crystal & symmetry & system & measured & functional & result \\
\hline
CaCuSb & P63/mmc & - & - & r2SCAN meta-GGA & field gradient Vzz (Ca) -0.15 ×10²¹ V/m²; field gradient's asymmetry (Ca) 0.00; quadrupole coupling size (Ca) 0.149 MHz; highest NQR line (Ca) 0.032 MHz; field gradient Vzz (Cu) 7.25 ×10²¹ V/m²; field gradient's asymmetry (Cu) 0.00 \\
YAs3O9 & Cc, monoclinic & conduction-band electrons & - & HSE06 + SOC & Seebeck coefficient at 300 K (doping 1e+18 per cm³) -429 μV/K; Seebeck coefficient at 300 K (doping 1e+19 per cm³) -236 μV/K; Seebeck coefficient at 300 K (doping 1e+20 per cm³) -81 μV/K \\
RbCu2I3 & Cmcm, orthorhombic & - & - & r2SCAN+rVV10 & energy above hull 11 meV/atom; cohesive energy 2.93 eV/atom; density 4.97 g/cm³; formation energy with spin-orbit coupling -0.674 eV/atom \\
TlHgCl3 & Pnma, orthorhombic & - & band gap = 2.74 eV (single crystal, 292 K, optical absorption edge) & r2SCAN meta-GGA & r2SCAN gap without the coupling 2.79 eV \\